| Element | Ionization energy (kJ/mol) |
|---|---|
| yttrium | 600 |
| mercury | 1007 |